Simulation summary

1. Na2LiTaS4 in P-42m, +2% uniaxial strain along [100]: DFT (PBEsol) V/N 36 Å³/atom
2. Mn2Co2Ir2GaAl in P-4m2, no. 115: DFT (r2SCAN) V/N 13 Å³/atom
3. HgZnSSe in R3m, no. 160, biaxial ε∥ = -1%, (0001) plane: PET-OMAD-S (machine-learned potential) V/N 23 Å³/atom
4. Ba6Bi2Te3O18 in Immm, no. 71: DFT (r2SCAN) V/N 16 Å³/atom
5. Be4Mg2SeTe5 in Cm, no. 8, at 3 GPa: DFT (PBEsol) V/N 23 Å³/atom
6. RbAcTa2O7 in P4/mmm, no. 123: DFT (r2SCAN) V/N 16 Å³/atom
7. BaO6Cl2 in Fdd2: DFT (r2SCAN) V/N 17 Å³/atom
8. Pd9SnSb2 in P4/mmm, no. 123: DFT (r2SCAN) V/N 16 Å³/atom
9. Ag2PbBr4 in C2/m, no. 12: DFT (PBEsol) V/N 31 Å³/atom
10. Ag2RbPS4 in I-42m, no. 121: DFT (r2SCAN) V/N 23 Å³/atom
11. K3SbTe3 in P2_13, no. 198: r2SCAN+rVV10 V/N 39 Å³/atom [experiment: volume 40.09 Å³/atom (diffraction)]
12. AgInTe2O8 in C2/m, no. 12, biaxial ε∥ = +1.5%, (001) plane: r2SCANh V/N 16 Å³/atom
13. LiGaTi2O6 in C2/m, no. 12: DFT (r2SCAN) V/N 10 Å³/atom
14. YOI in R-3m, no. 166: DFT-LDA V/N 22 Å³/atom
15. KY2CuS4 in Cmcm, no. 63: r2SCAN+rVV10 V/N 22 Å³/atom [experiment: volume 22.50 Å³/atom (diffraction)]
16. GaPO4 in I-4: SevenNet-l3i5+D3(BJ) (machine-learned potential) V/N 15 Å³/atom [experiment: GaPO4 (P3121): volume 12.60 Å³/atom (173 K, diffraction)]